Simulation summary

DFT-PBEsol run on MnHgSeTe [P3m1] (remark: not the ground state) finished: V/N = 29.2 Å³/atom
MS2 run on 2H delafossite AgAlO₂ finished: V/N = 11.0 Å³/atom [measured: volume 11.09 Å³/atom (diffraction)]
DFT-HSE06 run on antiperovskite Sc₃AlC [Pm3̄m] finished: V/N = 18.2 Å³/atom
r²SCAN+rVV10 run on Hf1 N1 Sn1 Zn1 [Cmcm] finished: V/N = 18.2 Å³/atom
r²SCAN+rVV10 run on Bi1 Ga1 Se5 Sr2 [Cmc2₁] finished: V/N = 27.2 Å³/atom
DFT (LDA) run on Ag1 In2 Pt3 [P4/mmm] finished: V/N = 16.3 Å³/atom
DFT-r2SCAN run on BaLu2PdO5 [P4/mbm] finished: V/N = 13.3 Å³/atom
r²SCAN+rVV10 run on ZrSb [P63/mmc] finished: V/N = 24.8 Å³/atom
DFT-r2SCAN run on Mg6InSn [P4/mmm] finished: V/N = 22.2 Å³/atom
r²SCAN+U run on CoF3 [C222] finished: V/N = 13.8 Å³/atom [measured: CoF3 (R-3c): volume 12.09 Å³/atom (diffraction)]
MACE-MPA-0 (machine-learned potential) run on Bi1 Ni1 P1 Zr2 [P6₃/mmc] finished: V/N = 19.3 Å³/atom
EAM (force field) run on Al1 Cu3 [P3m1] finished: V/N = 12.3 Å³/atom
optB88-vdW run on Pd3 Pt1 Ti2 [Pmm2] (remark: doubtful: it relaxed to a cell whose proportions differ from the given one's by over 8%) finished: V/N = 15.5 Å³/atom
MACE-MPA-0 (machine-learned potential) run on In2 Li1 Pt1 Ti2 [P6̄m2] finished: V/N = 17.5 Å³/atom
r²SCANh run on SrCa(O2)2 [C2] finished: V/N = 13.8 Å³/atom
DFT (LDA) run on Be2 Ca2 Si3 Sr1 Zn1 [Cmcm] finished: V/N = 19.3 Å³/atom